Calculated properties

Sr4ZnIn (P4/mmm, #123) by PET-MAD-S 1.6 (machine-learned potential) -> mean atomic volume 39.3 Å3/atom
HfSi (Cmmm, #65) by DFT (PBEsol) -> mean atomic volume 17.1 Å3/atom [experimental value: HfSi (Pnma): volume = 16.97 Å³/atom (diffraction)]
C2GeSi5 (Pmm2) by DFT (PBEsol) -> mean atomic volume 15.1 Å3/atom
GdRh2In (P4/mmm, #123) by r2SCAN meta-GGA -> mean atomic volume 18.1 Å3/atom